Compound & Space group & System & Theory & Remark & Total magnetic moment per atom [μ_B/atom] & experiment \\
\hline
tetragonal intermetallic Fe$_5$Co$_2$Ni & #139 & +2% biaxial strain in the (001) plane, other dimensions held & PBEsol & - & 2.18 & - \\
tetragonal lithium aluminum oxide LiAlO$_2$ & #92 & - & r²SCAN & - & 0.00 & - \\
V4Cr2C3As3 & C2/c & - & r²SCAN & - & 0.00 & - \\
D022 VPt3 & I4/mmm & +1.2% biaxial strain in the (001) plane & r²SCAN & - & 0.26 & unstrained VPt3 (I4/mmm): saturation moment per atom 0.025 μB (4.2 K, high-field magnetization to 150 kOe) \\
trigonal hafnium oxide HfO$_2$ & #162 & - & r2SCAN+U & - & 0.00 & - \\
tetragonal intermetallic Sr$_5$In$_3$ & #140 & - & r²SCAN & the magnetic order is undecided & 0.04 & - \\
CaAg2SiS4 & I222 & - & HSE06 & - & 0.00 & - \\
monoclinic rubidium uranium titanium sulfide Rb$_3$U$_2$TiS$_6$ & #12 & - & r2SCAN+rVV10 & - & 0.58 & - \\
monoclinic strontium hafnium oxide SrHf$_2$O$_5$ & #14 & - & r²SCAN & - & 0.00 & - \\
rhombohedral magnesium zinc chromium oxide MgZn$_2$Cr$_3$O$_8$ & #166 & - & r2SCAN+U & - & 0.57 & - \\
cubic calcium zinc telluride Ca$_3$ZnTe$_4$ & #215 & - & r2SCAN+rVV10 & - & 0.00 & - \\
tetragonal intermetallic W$_2$MnPtNi$_2$ & #99 & +0.8% biaxial strain in the (100) plane & PBEsol & - & 0.00 & - \\
tetragonal calcium yttrium molybdenum oxide CaYMo$_2$O$_8$ & #82 & - & r2SCAN+U & - & 0.00 & - \\
Co2Cu3Pd3 & Pmmm & 1 + 1 superlattice & AM05 & - & 0.57 & - \\
monoclinic potassium thallium neptunium bromide K$_2$TlNpBr$_6$ & #14 & - & r2SCAN+rVV10 & - & 0.40 & - \\
monoclinic gadolinium copper oxide GdCu$_2$O$_4$ & #15 & - & r²SCAN & - & 0.00 & - \\
MgY2Ni9 & R3m & - & vdW-DF-cx & - & 0.01 & - \\
Sr3O2(SO4) & C2/m & - & r²SCAN & - & 0.00 & - \\
Sr2MnWO6 & P21/c & - & PBEsol & not the ground state & 0.50 & - \\
ScTa2Os5B2 & P4/mbm & - & r²SCAN & - & 0.00 & - \\
monoclinic magnesium chromium fluoride MgCrF$_5$ & #15 & spins up-up-down-down & r²SCAN & - & 0.00 & - \\
monoclinic europium tin fluoride EuSnF$_7$(001) surface & #4 & 8.1 Å film & r²SCAN & - & 0.67 & - \\
monoclinic magnesium nickel oxide Mg$_4$NiO$_5$ & #12 & - & r2SCAN+U & - & 0.20 & - \\
LaThSbSiO4 & Pbcm & - & r²SCAN & - & 0.00 & - \\
RhPtCu2 & C2/m & - & r²SCAN & - & 0.00 & - \\
hexagonal ordered Hf$_{0.5}$Zr$_{0.5}$Se & #187 & - & r²SCAN & - & 0.00 & - \\
InRh3O6 & Cmmm & - & r²SCAN & - & 0.00 & - \\
orthorhombic Ta & #62 & - & r²SCAN & - & 0.00 & - \\
hexagonal Zn$_2$Mg$_2$SiN$_4$ & #185 & - & r²SCAN & - & 0.00 & - \\
monoclinic SbTe$_4$ & #12 & - & rev-vdW-DF2 & - & 0.00 & - \\
monoclinic magnesium nickel oxide MgNi$_2$O$_3$ & #12 & - & PBEsol & - & 0.00 & - \\
monoclinic copper zinc tungsten oxide CuZn$_2$WO$_6$ & #14 & - & r²SCAN & - & 0.00 & - \\